First-principles data

cubic CaPtH6 in #216 by r2SCAN, harmonic, at constant volume -> harmonic heat capacity at 298 K by r2SCAN 88.0 J/(mol K)
CsSc2Zr14Ga4Si10Sb2 in Cmmm by r2SCAN, harmonic, at constant volume -> harmonic heat capacity at 298 K by r2SCAN 746 J/(mol K)
monoclinic NaSr5Zn6O12 in #4 by r2SCAN, harmonic, at constant volume -> harmonic heat capacity at 298 K by r2SCAN 511 J/(mol K)
tetragonal silicon dioxide (SiO2) in #122 by r2SCAN, harmonic, at constant volume -> harmonic heat capacity at 298 K by r2SCAN 44.1 J/(mol K); vs expt.: SiO2 (quartz α): heat capacity = 44.43 J/(mol K)
rhombohedral ordered Na0.2Li0.8F in #166 by r2SCAN, harmonic, at constant volume -> harmonic heat capacity at 298 K by r2SCAN 41.4 J/(mol K)
orthorhombic DyCoB4 in #55 by r2SCAN, harmonic, at constant volume -> harmonic heat capacity at 298 K by r2SCAN 97.8 J/(mol K)
rhombohedral VMo2C2 in #166 by r2SCAN, harmonic, at constant volume -> harmonic heat capacity at 298 K by r2SCAN 94.5 J/(mol K)
hexagonal Zn4Ga2O7 in #194 by r2SCAN, harmonic, at constant volume -> harmonic heat capacity at 298 K by r2SCAN 252 J/(mol K)
BaNb2O6 in Pbam by r2SCAN, harmonic, at constant volume -> harmonic heat capacity at 298 K by r2SCAN 174.6 J/(mol K)
monoclinic Mg2NbN3 in #15 by r2SCAN, harmonic, at constant volume -> harmonic heat capacity at 298 K by r2SCAN 107.4 J/(mol K)
hexagonal SrAg5 in #191 by r2SCAN, harmonic, at constant volume -> harmonic heat capacity at 298 K by r2SCAN 146.4 J/(mol K)
CaSc2Te4 in C2/m by r2SCAN+rVV10, harmonic, at constant volume -> harmonic heat capacity at 298 K by r2SCAN 168.0 J/(mol K)
cubic ZrPtGe in #216 by r2SCAN, harmonic, at constant volume -> harmonic heat capacity at 298 K by r2SCAN 70.8 J/(mol K)
cubic Ca7YPd8 in #221 by r2SCAN, harmonic, at constant volume -> harmonic heat capacity at 298 K by r2SCAN 386 J/(mol K)
orthorhombic ZrTaP in #62 by r2SCAN, harmonic, at constant volume -> harmonic heat capacity at 298 K by r2SCAN 67.5 J/(mol K)
monoclinic Y7Sc4AlN12 in #6 by r2SCAN, harmonic, at constant volume -> harmonic heat capacity at 298 K by r2SCAN 478 J/(mol K)
ZnWO4 in P2/c by r2SCAN, harmonic, at constant volume -> harmonic heat capacity at 298 K by r2SCAN 111.6 J/(mol K); vs expt.: heat capacity = 109.9 J/(mol K) (301 K, adiabatic calorimetry)
Ba4Ti3O10 in Fmm2 by r2SCAN+rVV10, harmonic, at constant volume -> harmonic heat capacity at 298 K by r2SCAN 347 J/(mol K)
delafossite silver gallium oxide (AgGaO2) in #166 by r2SCAN, harmonic, at constant volume -> harmonic heat capacity at 298 K by r2SCAN 79.2 J/(mol K)
orthorhombic MoGeSi in #62 by r2SCAN, harmonic, at constant volume -> harmonic heat capacity at 298 K by r2SCAN 66.6 J/(mol K)
trigonal MoO2F in #152 by r2SCAN+rVV10, harmonic, at constant volume -> harmonic heat capacity at 298 K by r2SCAN 75.6 J/(mol K)
hexagonal TiBeGe in #194 by r2SCAN, harmonic, at constant volume -> harmonic heat capacity at 298 K by r2SCAN 60.6 J/(mol K)
tetragonal WSi in #129 by r2SCAN, harmonic, at constant volume -> harmonic heat capacity at 298 K by r2SCAN 43.6 J/(mol K)
orthorhombic ScZr5CuTe2 in #38, element: Te by r2SCAN+rVV10, harmonic, at constant volume -> harmonic heat capacity at 298 K by r2SCAN 213.3 J/(mol K)